Task: estimate the r²SCAN, for the best-conducting or the mean polarisation result for NiCaGe [No. 129].
Answer: energy of the first plasmon for the polarisation of highest conductivity or averaged over polarisations 14.16 eV

Q: What does r²SCAN+SOC give for A15 GaMo3?
A: The volume is 15.1 Å^3/atom.
As measured, GaMo3 (Pm-3n) has a volume of 15.05 Å³/atom (2 K, diffraction).

Task: estimate the PBEsol result for Al3SrBa2Ge3H3 [No. 146] (remark: doubtful).
Answer: average high-frequency dielectric constant 15.01 and orientationally averaged refractive index in the long-wavelength limit 3.875

Task: estimate the HSE06 result for RbVO3 (rubidium metavanadate) [No. 57].
Answer: calculated smallest direct band-gap energy Eg,dir 4.73 eV
In experiments on it, the band gap is 3.1 eV (powder, 295 K, diffuse reflectance).

Task: estimate the B3LYP result for double perovskite cesium sodium indium chloride.
Answer: calculated electronic band gap 4.89 eV
Experiment gives it an optical gap of 4.9 eV (powder, UV-vis absorption).

Task: estimate the HSEsol result for Ti4PbP6O24 [No. 148].
Answer: calculated largest gap near EF 4.531 eV and calculated HOMO-LUMO gap 4.531 eV

Task: estimate the r2SCAN result for Co3CeB2 [No. 191] (treated as non-magnetic).
Answer: modulus of rigidity (G) 124 GPa and tensile modulus 314 GPa

Task: estimate the HSE06 with spin-orbit coupling result for HgTlCl3 [No. 62].
Answer: HSE06 direct–fundamental gap difference including SOC 0.00 eV and decrease in the HSE06 bandgap on including SOC 0.04 eV